Formula & Symmetry & Case & Theory & Remark & Result & experiment \\
\hline
X2-Y2SiO5 & C2/c & - & the Bethe-Salpeter equation for an X-ray absorption spectrum (on r²SCAN's bands) & at one of O's 5 sites & σ_abs at the first O K-edge XAS peak (BSE) 2.03 Mb & - \\
ISeZr & Pmmn, No. 59 & - & r²SCAN+rVV10 & - & iodine electric field gradient (Vzz) -31.1 ×10²¹ V/m²; quadrupole asymmetry parameter for iodine 0.12; absolute value of the nuclear quadrupole coupling constant of iodine 517 MHz; highest-frequency I NQR line 155 MHz & - \\
cubic SiGe(110)/rhombohedral NaInS2(10-14) & - & - & r²SCAN+rVV10 with HSE06 band edges & - & VBO (SiGe relative to NaInS2) 2.79 eV; CBO (SiGe relative to NaInS2) 0.992 eV & - \\
ThPd3Be2 & P6/mmm & - & r²SCAN & - & density 10.26 g/cm³; cohesive energy Ec 4.97 eV atom⁻¹; density of states at the Fermi energy 0.38 per eV per atom & - \\
Cmc21 BaMgF4(010) on P63/mmc MoSe2(0001) & - & - & r²SCAN+rVV10 with HSE06 band edges & - & VBO (BaMgF4 relative to MoSe2) -4.60 eV; CBO (BaMgF4 relative to MoSe2) 3.46 eV & - \\
Ag14AuBi & Amm2, No. 38 & - & r²SCAN & - & Ag 4d orbital occupancy per atom 9.9; occupied Ag 4d band centre relative to EF -4.72 eV; Au 5d orbital occupancy per atom 9.7; occupied Au 5d band centre relative to EF -4.49 eV; Bi 6s orbital occupancy per atom 1.9; occupied Bi 6s band centre relative to EF -11.22 eV & - \\
OZr3 & R-3c, No. 167 & (11-20)-plane biaxial strain: +2% & vdW-DF2 & - & atomic volume 19.4 Å³/atom & unstrained OZr3 (R-3c): volume = 17.83 Å³/atom (diffraction) \\
AuFr5H4 & Immm, No. 71 & - & r²SCAN+rVV10 shifted to the HSE06 gap & - & calculated energy difference ΔE (absorption onset minus band gap) 0.03 eV; direct absorption onset at α = 10 μm⁻¹ 3.04 eV; direct optical absorption coefficient α at λ = 589 nm 0.00 per μm; theoretical maximum power conversion efficiency of a 0.5 μm thick solar cell from direct absorption 16.5 % & - \\